DFT results

r2SCAN+D3(BJ) gives a free-standing 2D crystal of Ge$_2$CO$_2$ (I$\bar{4}$m2) (layer count 5) a cleavage energy of 0.47 J/m². Experimentally, unstrained ZnTe (zincblende, F-43m) has a bulk modulus of 51 GPa. GGA-PBEsol predicts that zinc telluride (F$\bar{4}$3m) (uniaxial strain ε = +2% along [111]) has a bulk modulus of 49 GPa. r2SCAN predicts that magnesium-doped InP with a dopant concentration of 10^18.4 cm⁻³, grown at 450 °C and anion share 0.7 has a log10 of the holes per cm³ of 18.18, a log10 of the compensating charge per cm³ of 17.36 and a supersaturation of 0.0758 eV. r²SCAN predicts that MgHgSeTe (R3m) has a lowest optical phonon at the zone centre (negative if imaginary) of 32.56 cm⁻¹. r2SCAN+U gives Fe$_2$AsF$_3$ (I$\bar{4}$m2) a net magnetic moment of 0.00 μB per atom. When NaClO3 (P21/c) is measured, the volume is 14.67 Å³/atom (diffraction). r²SCAN gives sodium chlorate (R3m) a volume of 14.5 Å³ per atom. PET-OMAD-S (machine-learned potential) predicts that Pb5C2Ge3 (I-4m2) has a lowest optical phonon at the zone centre (negative if imaginary) of 17.17 cm⁻¹. G0W0 from r2SCAN, before the exciton gives hexagonal perovskite rubidium magnesium hydride (P6$_3$/mmc) a calculated band gap by G0W0, before the exciton of 5.32 eV. Experiment gives Rh (Fm-3m) a shear modulus of 153 GPa, a Young's modulus of 372 GPa (fcc), a C11 of 413 GPa (fcc, 300 K) and a C12 of 194 GPa (fcc, 300 K). GGA-PBE gives rhodium (Fm$\bar{3}$m) a density of states within about 0.2 eV of the Fermi level of 1.360 states/eV per atom, a mean Fermi velocity of 5.873 10⁵ m/s, a shear modulus (Hill average) of 152.8 GPa, a Young's modulus (Hill average) of 382.9 GPa, an elastic constant C11 of 412.7 GPa and an elastic constant C12 of 181.0 GPa. r2SCAN+rVV10 gives BaMg$_2$Sb$_2$ (P$\bar{3}$m1) a formation energy of -0.96 eV per atom. GGA-PBEsol gives Mo3Sb4Te2S6 (P-6m2) (wavelength: 633, thickness: 10) a redness a* less yellowness b* of 0.00. the Bethe-Salpeter equation (on r2SCAN's bands) predicts that scandium chloride (P6$_3$/mmc) has a binding energy of the lowest singlet exciton by the Bethe-Salpeter equation of 1.268 eV, a height of the first bright exciton above the lowest singlet of 332 meV, a total oscillator strength of the first bright exciton of 0.84 per nm³, a best-polarised oscillator strength of the first bright exciton of 2.5 per nm³ and a height of the lowest singlet exciton above the lowest triplet of 39.7 meV. strained cells' levels (r2SCAN, without spin-orbit coupling) predicts that CuZn$_2$AlS$_4$ (I$\bar{4}$2m) (temperature: 300, bands: hse06, carriers: holes, doping: 19) has a holes' deformation potential of 0.7 eV. r²SCAN predicts that LuIrB2 (Pnma) has a volume of 12.0 Å³ per atom. G0W0 from r2SCAN predicts that Cr$_3$VO$_6$ (R3) (start: r²SCAN) has a band gap by G0W0 from r2SCAN of 1.50 eV, a least direct gap within one spin by G0W0 from r2SCAN of 1.53 eV, a splitting of the conduction edge between the spins by G0W0 from r2SCAN of 0.92 eV and a splitting of the valence edge between the spins by G0W0 from r2SCAN of 0.94 eV. As measured, ZrMo2 (Fd-3m) at ambient pressure has a volume of 18.20 Å³/atom (diffraction). GGA-PBEsol gives C15 ZrMo$_2$ (at 10 gigapascals) a volume of 17.0 Å³ per atom. r²SCAN predicts that GaGeSiP (R3m) has a density of 4.03 g/cm³, an energy above competing phases of 19 meV/atom and a cohesive energy of 3.94 eV/atom. PET-OMAD-S (machine-learned potential) predicts that Ga$_2$AlAs$_2$Sb (I$\bar{4}$m2) has a shear modulus (Hill average) of 33.08 GPa, a Young's modulus (Hill average) of 83.42 GPa, an elastic constant C11 of 108.0 GPa, an elastic constant C12 of 24.04 GPa, an elastic constant C13 of 43.60 GPa and an elastic constant C33 of 84.65 GPa. r²SCAN predicts that Ba$_2$CuHg (R3m) has a net magnetic moment of 0.00 μB per atom. r²SCAN gives antiperovskite Ce$_3$InN a calculated band gap of 0.00 eV. r2SCAN+rVV10 gives RbInBr$_2$ (R$\bar{3}$m) a volume of 37.9 Å³ per atom. CHGNet 0.3.0 (machine-learned potential) predicts that hexagonal WC (P-6m2) (+1.5% biaxial strain in the (10-10) plane) has an energy relative to the unstrained cell of 5.912 meV/atom and a mean in-plane stress, positive in tension of 4.830 GPa. Experimentally, Ba3SiO (Pnma) has a band gap of 0.62 eV (orthorhombic inverse perovskite, ceramic, 300 K, diffuse reflectance). r²SCAN predicts that Ba$_3$SiO (Pnma) has a calculated band gap of 0.49 eV. r2SCAN+U predicts that Mg$_2$FeO$_4$ (C2/c) has a largest atomic moment of 3.32 μB, a magnetisation of 0.00 T and a lead of parallel spins over the best other order of -16 meV per magnetic atom. r²SCAN predicts that HfFeH$_3$ (Cmcm) has a density of 10.16 g/cm³ and a cohesive energy of 3.93 eV/atom. r²SCAN gives TiRuAl (I4mm) a longitudinal speed of sound in a polycrystal of 6.690 km/s, a transverse speed of sound in a polycrystal of 3.737 km/s and an elastic Debye temperature of 505.8 K. r²SCAN gives LiPdCuAu (P4/nmm) a formation energy of -0.31 eV per atom. r2SCAN+rVV10 gives RbHTe (R3m) a net magnetic moment of 0.00 μB per atom. GGA-PBEsol gives NbWMoNi (F$\bar{4}$3m) a lowest optical phonon at the zone centre (negative if imaginary) of 130.6 cm⁻¹. When TiSe2 (P-3m1) is measured, the density is 5.26 g/cm³ (hexagonal) and the cohesive energy is 4.49 eV per atom (heats of formation). GGA-PBE predicts that TiSe2 (P-3m1) has a density of 4.68 g/cm³, a cohesive energy of 4.63 eV/atom and a states at Fermi level of 0.30 per eV per atom. r2SCAN+rVV10 predicts that Rb$_3$OBr (Pm$\bar{3}$m) has a density of 3.66 g/cm³, an energy above competing phases of 24 meV/atom and a cohesive energy of 2.82 eV/atom. r²SCAN gives W$_3$Ir$_2$B$_{13}$ (P$\bar{6}$m2) a formation energy of -0.24 eV per atom.